Simulation summary

formula & space group & theory & computed Eg [eV] & measured \\
\hline
Cd2NF & I41/amd & hybrid DFT (HSE06) & 0.00 & Cd2NF (alloy, Fm-3m): optical gap = 2.48 eV (298 K, UV-vis diffuse reflectance) \\
rock-salt sodium bromide & Fm-3m, No. 225 & GW (G0W0 from LDA) & 6.61 & band gap = 7.1 eV \\
Ag2HgGeF8 & P2/m, No. 10 & hybrid DFT (HSE06) & 2.84 & - \\
fluoroperovskite cesium calcium fluoride & - & GLLB-SC & 12.82 & - \\